| crystal | space group | case | expt. | method | result |
|---|---|---|---|---|---|
| Cs2KCrCl6 | Fm-3m | - | - | HSE06 | calculated least direct gap 4.31 eV |
| W3Si2O13 | P1 | - | - | r2SCAN+U | calculated least direct gap 2.55 eV |
| C14H15BrO3 | P21 | - | - | HSE06 | calculated least direct gap 4.17 eV; calculated band gap with spin-orbit coupling 4.17 eV |
| CsVF3 | P63/mmc | - | - | HSE06 | calculated least direct gap 3.99 eV |
| BiSeI | Pnma | on the r2SCAN+rVV10 structure | BiSeI (Pnma): smallest direct gap 1.39 eV (film, room-temperature photoluminescence peak) | DD-RSH-CAM with spin-orbit coupling | calculated least direct gap 1.63 eV |
| MgBe2Br6 | C2/c | - | - | HSE06 | calculated least direct gap 5.83 eV; calculated band gap with spin-orbit coupling 5.69 eV |
| Cs2PaS3 | C2/m | - | - | HSE06 | calculated least direct gap 2.44 eV |
| Cs3LaBi2S6 | C2/m | - | - | r2SCAN+rVV10 | calculated least direct gap 2.50 eV; calculated band gap with spin-orbit coupling 1.92 eV |
| kermesite (antimony oxysulfide) | - | - | - | GW (G0W0 from r2SCAN) | calculated least direct gap 2.21 eV; quasiparticle weight at valence top 0.76; quasiparticle weight at conduction bottom 0.79; calculated band gap with spin-orbit coupling 2.16 eV; calculated least direct gap with spin-orbit coupling 2.16 eV |
| H5IO6 | P21/c | - | - | r2SCAN+rVV10 | calculated least direct gap 3.43 eV; calculated band gap with spin-orbit coupling 3.38 eV |
| LiCuMgS2 | Pccm | - | - | r²SCAN | calculated least direct gap 2.53 eV |
| RbAgCaCl4 | P21/m | - | - | r2SCAN+rVV10 | calculated least direct gap 3.97 eV |
| CoCr(BO3)2 | R-3 | - | - | HSE06 | calculated least direct gap 3.57 eV |
| K4Pd3S2 | P-3m1 | - | - | HSE06 | calculated least direct gap 0.34 eV |
| RbCuZrSe2S | Cmcm | - | - | HSE06 | calculated least direct gap 1.19 eV; calculated band gap with spin-orbit coupling 1.18 eV |
| Mg3NpZr2N6 | C2/m | - | - | HSE06 | calculated least direct gap 1.25 eV |